First-principles data

| crystal | space group | case | method | remark | Sommerfeld coefficient γ [mJ/(mol K²)] | lab value |
|---|---|---|---|---|---|---|
| Co2HfSiGe | P4/mmm | 2 + 2 superlattice | PBEsol+DMFT | - | 8.490 | - |
| Ru3Pt5Al8 | Pm-3m | - | PBEsol+DMFT | - | 17.89 | - |
| Sc2Rh3Ga | P-3m1 | - | PBEsol+DMFT | - | 1.746 | - |
| Ni2In | Fd-3m | lattice parameters set to Cu2In values | PBEsol+DMFT | - | 22.359 | - |
| AgRuRh2Co2 | Pmm2 | 1:1 superlattice | PBEsol+DMFT | - | 47.592 | - |
| Ba2CuAuO4 | P4/mmm | - | PBEsol+DMFT | - | 22.664 | - |
| CsCl-type CoSi | - | - | PBEsol+DMFT | - | 6.508 | CoSi (P213): Sommerfeld coefficient = 1 mJ/(mol K²) (at a low temperature, from the heat capacity, on a single crystal) |
| Ag2Ru5 | I4/mmm | on the lattice of Ag2Cu5 | PBEsol+DMFT | - | 17.409 | - |
| MoV2S6 | R-3 | +0.8% [11-20] uniaxial strain | PBEsol+DMFT | - | 20.808 | - |
| Sc2Ti2BiSb | I4mm | - | PBEsol+DMFT | - | 19.566 | - |
| Ti6IrCu | I4/mmm | - | PBEsol+DMFT | - | 26.336 | - |
| NbCo2Ni | P4/mmm | - | PBEsol+DMFT | - | 22.112 | - |
| Ti4C3As | R-3m | - | PBEsol+DMFT | - | 7.176 | - |
| Ti3Se2Te4 | P-3m1 | lattice parameters set to Zr3Se2Te4 values | PBEsol+DMFT | - | 10.422 | - |
| NbSn2S2Se4 | C2/m | - | PBEsol+DMFT | - | 5.211 | - |
| ZrNb2ReS8 | P3m1 | (0001) plane strained biaxially by -0.8% | PBEsol+DMFT | doubtful: the k-mesh, or the interpolation on it, may be too coarse | 20.21 | - |